First-principles data

We ran r²SCAN on Y6AgAl3 (P21/m) and found that its average net Bader charge per Y atom is 1.23 e, its average net Bader charge per Ag atom is -2.01 e and its average net Bader charge per Al atom is -1.80 e.

We ran r²SCAN on Sc3RhZn8 (R3m) and found that its C_abs/V of a small sphere in water (400–700 nm) is 16 μm²/μm³ and its C_abs/V of a small sphere in water (700–1350 nm) is 5.2 μm²/μm³.

When RbUPuO6 (C2/m) is calculated with r²SCAN, the hole effective mass along the b axis is 3.5 m₀, the hole effective mass at 6° from the a axis is 5.7 m₀ and the mh* (6° from c*) is 14 m₀.

When CsCu2Br3 (Cmcm) is calculated with r²SCAN+rVV10, the splitting of the top two valence bands is 0.24 eV.

We ran r²SCAN + SOC on p-type carriers in scandium vanadate (ScVO4) (Cmcm) and found that its 900 K Seebeck coefficient when doped to 1e+18 carriers per cubic centimeter is 817 μV/K, its 900 K Seebeck coefficient when doped to 1e+19 carriers per cubic centimeter is 619 μV/K, its 900 K Seebeck coefficient when doped to 1e+20 carriers per cubic centimeter is 420 μV/K and its 900 K Seebeck coefficient when doped to 1e+21 carriers per cubic centimeter is 222 μV/K.

We ran HSE06 on Zr_Al-C_O in α-alumina (R-3c) and found that its trap level Et − Ev (0/-1) is 4.54 eV and its trap depth Ec − Et (0/-1) is 3.57 eV.

When unstrained CaV2O6 (C2/m) is measured, the highest zone-centre phonon is 958 cm⁻¹ (powder, Raman spectroscopy). When calcium metavanadate (CaV2O6) (C2/m) ((001) biaxial strain, ε∥ = -4.5%, ε⊥ = 0) is calculated with r²SCAN (remark: without LO-TO splitting), the highest optical phonon frequency at Γ is 1012 1/cm.

As measured, InAs (F-43m) has a band gap of 0.35 eV (zincblende, 300 K) and a band gap of 0.35 eV (298 K). When zinc blende indium arsenide (F-43m) is calculated with HSE06, the calculated Eg (direct) is 0.43 eV and the calculated electronic band gap Eg with SOC included is 0.30 eV.

When Y4Zr3O12 (P-1) is calculated with r²SCAN, the electronic dielectric permittivity εel (r2SCAN meta-GGA) is 4.21.

We ran rev-vdW-DF2 on Cd2Sn2Sb3 (R-3m) and found that its magnetization M is 0.00 μB/atom.

When cesium aluminum hydride (CsAlH4) (F-43m) is calculated with r²SCAN, the D_calc is 2.128 g/cm³, the average nearest-neighbour interatomic distance is 1.910 angstrom, the cell length a is 7.998 angstrom and the avg. NN distance at the Al site (4 neighbors) is 1.625 angstrom.

When Mg2VO3(PO4) (Cm) is calculated with r²SCAN, the dimensionless Fröhlich coupling strength for electrons is 8.22 and the ⟨ħω_LO⟩ is 78 meV.

As measured, CaSi2 (P-3m1) has a volume of 22.25 Å³/atom (diffraction). We ran r²SCAN on tetragonal calcium disilicide and found that its volume is 20.4 Å^3/atom.

We ran r²SCAN on LaRhGe2 (Cmcm) and found that its electron–phonon coupling constant λ is 0.58, its relative contribution of the three lowest phonon branches to λ is 25 %, its superconducting critical temperature Tc is 1.8 K, its superconducting critical temperature Tc (anisotropic calculation) is 1.9 K, its McMillan Tc is 2.0 K and its Tc^AD is 2.1 K.

When AgCuSnF6 (P-31c) is calculated with HSE06, the calculated band gap is 1.25 eV.

We ran r²SCAN+rVV10 on the Mössbauer hyperfine parameters of 121Sb in Y6BiSb3Te2 (C2/m) and found that its mean isomer shift δ with respect to InSb is 1.66 mm/s.

When CaZnHgF6 (Imm2) is calculated with PBEsol (remark: doubtful), the hole effective mass mh* harmonically averaged over directions is 4.759 m₀.

When RuPb2 (I4/mcm) (pressurized to 6 GPa) is calculated with r²SCAN, the DOS near EF (about ±0.2 eV) is 0.751 states/eV per atom.

We ran r²SCAN on LiLa2Pt4Ge3 (P-4m2) and found that its Ge 4s orbital occupancy per atom is 1.4, its Ge 4s-band center vs. EF (occupied states) is -9.19 eV, its Ge 4p orbital occupancy per atom is 2.9 and its Ge 4p-band center vs. EF (occupied states) is -3.60 eV.

We ran r²SCAN on FeCuZn6 (P4/mmm) and found that its Fe 3d orbital occupancy per atom is 7.0, its Fe 3d-band center vs. EF (occupied states) is -2.48 eV, its Cu 3d orbital occupancy per atom is 9.8, its Cu 3d-band center vs. EF (occupied states) is -3.57 eV, its Zn 3d orbital occupancy per atom is 10 and its Zn 3d-band center vs. EF (occupied states) is -7.87 eV.

When a Ba5Nb4O15(0001) slab (P-3m1) is calculated with r²SCAN, the ΔE_ads(H2O) at a metal/metalloid cation site is -0.81 eV, the ΔE_ads(CO) at a metal/metalloid cation site is -0.26 eV and the adsorption energy difference (CO minus H2O) at a metal or metalloid cation site is 0.55 eV.

We ran r²SCAN+rVV10 on Fm-3m Rh2P(100) on Fm-3m BaO(100) (remark: this method failed a lab check: work of separation) and found that its work of separation is 1.89 J/m2.

When methylammonium hexafluorosilicate (C2H12F6N2Si) (Pnnm) is calculated with r²SCAN+rVV10, the energy above the ground-state hull is 49 meV/atom, the cohesion energy is 4.06 eV atom⁻¹ and the D_calc is 1.73 g/cm³.

When electrons as charge carriers in K2Pb2O3 (I213) is calculated with r²SCAN + SOC, the 300 K Seebeck coefficient when doped to 1e+18 carriers per cubic centimeter is -420 μV/K, the 300 K Seebeck coefficient when doped to 1e+19 carriers per cubic centimeter is -225 μV/K, the 300 K Seebeck coefficient when doped to 1e+20 carriers per cubic centimeter is -80 μV/K and the 300 K Seebeck coefficient when doped to 1e+21 carriers per cubic centimeter is -25 μV/K.